DFT results

PBE predicts that SnSiO3 (space group R-3, #148) (remark: doubtful: it includes the strain energy of another functional's geometry) has a heat of formation of -2.05 eV atom⁻¹.
HSE06 gives TiKO2 (space group I-42d, #122) an average altermagnetic splitting ⟨ΔE⟩ from HSE06 of 0.000 eV.
r2SCAN+U+rVV10 fit to orders, Monte Carlo predicts that MnNiRb2Br6 (space group P4/mbm, #127) (transition: Néel) has a Néel temperature TN from a fit to the energies of magnetic orderings of 249 K.
PBE predicts that K2GeF6 (space group P-3m1) has a density of 3.18 g/cm^3, an energy relative to the most stable decomposition products of -81 meV/atom and a cohesive energy of 4.12 eV atom⁻¹. Experimentally, K2GeF6 (P-3m1) has a density of 3.32 g/cm³.
r2SCAN predicts that MoVC (space group P3m1, #156) has a heat of formation of -0.39 eV atom⁻¹.
r2SCAN predicts that SnAlCuS4 (space group Cmcm, #63) has an incompressibility of 80 GPa.
a calculation of effective masses (r2SCAN on HSE06+D3's structure, without spin-orbit coupling) gives PbFCl-type calcium hydride bromide an average hole effective mass of 0.89 mₑ, a DOS effective mass of electrons mde of 0.76 mₑ, a m*e along the lightest axis of 0.52 mₑ, a m*e along the heaviest axis of 1.83 mₑ, an energy of the next band above the CBM at the same k-point, relative to the CBM of 1.00 eV and a valence-band DOS effective mass of 1.22 mₑ.
G₀W₀@r2SCAN gives FePS (space group P21/c, #14) (start: r²SCAN) a minimum direct band gap Eg (G0W0 on r2SCAN) of 0.99 eV and an Eg,dir − Eg (G0W0 on r2SCAN) of 0.15 eV.
PBEsol gives GaIn2Sb3 (space group P3m1, #156) (+3% equibiaxial strain in (0001)) a lattice parameter a of 4.652 Å, a c of 10.89 Å, a density of 5.408 g/cm^3, a ⟨dNN⟩ of 2.764 Å, a minimum first-shell coordination distance d_min of Sb of 2.659 Å and a distance from antimony to the furthest atom in its first coordination sphere of 2.839 Å.
SevenNet-0 (machine-learned potential) gives Pt4NiCoRu2 (space group R-3m, #166) a lowest ω_opt(Γ) (< 0 if imaginary) of 46.89 cm^-1.
optB88-vdW predicts that B1 strontium sulfide has an average volume per atom of 27.7 Å³ per atom. In experiments on it, the volume is 27.14 Å³/atom (diffraction).
r2SCAN gives rock-salt scandium monoselenide (space group Fm-3m, #225) (uniaxial [110] strain of +1.5%) an average volume per atom of 20.4 Å³ per atom. In experiments on unstrained ScSe (Fm-3m), the volume is 20.09 Å³/atom (diffraction).
LDA gives Ga2NBr (space group P-6m2, #187) (remark: doubtful: it includes the strain energy of another functional's geometry) a heat of formation of -0.44 eV atom⁻¹.
SevenNet-0 (machine-learned potential) gives hexagonal tungsten carbide an average volume per atom of 10.6 Å³ per atom. Experiment gives it a volume of 10.32 Å³/atom (diffraction).
WC predicts that PtCs2C2 (space group P-3m1, #164) (remark: without LO-TO splitting) has an ω_max(Γ) of 1805 cm^-1. Experiment gives it a highest zone-centre phonon of 1835 cm⁻¹ (powder, Raman).
r2SCAN predicts that Au4SnSb3 (space group Imm2) has a computed bandgap energy of 0.00 eV.
r2SCAN gives L21 AlNi2Sc a net magnetization of 0.00 Bohr magnetons per atom.
PET-OMAD-S (machine-learned potential) gives CdI2-type palladium ditelluride a C44 of 30.62 GPa, a ν (Hill average) of 0.336, a speed of sound (longitudinal, polycrystalline) of 3.663 km/s, a polycrystalline shear wave velocity of 1.822 km/s and a Debye temperature (elastic) of 211.8 K. Experimentally, it has a Debye temperature of 207 K (CdI2-type 1T, single crystal, calorimetric, specific heat).
PBE gives defect chalcopyrite Al2HgTe4 a net magnetization of 0.00 Bohr magnetons per atom.
r2SCAN, of the electrons alone, at long wavelengths predicts that TaO4Cl (space group P21/m, #11) has a birefringence magnitude of 0.553 and a real part of the refractive index of 2.035.
r2SCAN gives Cu3S2 (space group P-421m, #113) an average volume per atom of 15.3 Å³ per atom.
r2SCAN+rVV10 predicts that YFeB (space group P4/nmm) has a density of 5.47 g/cm^3, an energy relative to the most stable decomposition products of 13 meV/atom, a cohesive energy of 5.51 eV atom⁻¹ and an electronic DOS g(EF) of 0.58 per eV per atom.
r2SCAN gives Al3BO6 (space group Pmn21) a net magnetization of 0.00 Bohr magnetons per atom.
the study of doping limits (r2SCAN, against HSE06's band edges) gives YLaSe2S (space group P21/m, #11) a p-type pinning energy relative to the VBM of -0.24 eV, a CBM energy minus n-type Fermi-level pinning energy of -0.34 eV and a larger of the n-type and p-type doping limits of -0.24 eV.